Simulation summary

Formula, Symmetry, Theory, Estimated energy of Ce³⁺'s 5d-4f emission [eV]
Al2BeMgBaN4, "I4/m, tetragonal", "an estimate of Ce³⁺'s light (PBEsol ΔSCF and a learned potential's force constants, scaled to measurement)", 1.92
Rb2SrTaO3N, Pc, "an estimate of Ce³⁺'s light (r2SCAN+U ΔSCF and a learned potential's force constants, scaled to measurement)", 1.86
Hf3Sr2O8, "C2/m, monoclinic", "an estimate of Ce³⁺'s light (r2SCAN+U ΔSCF and a learned potential's force constants, scaled to measurement)", 3.33
MgBa2F6, "I4/mmm, tetragonal", "an estimate of Ce³⁺'s light (r2SCAN+U ΔSCF and a learned potential's force constants, scaled to measurement)", 3.51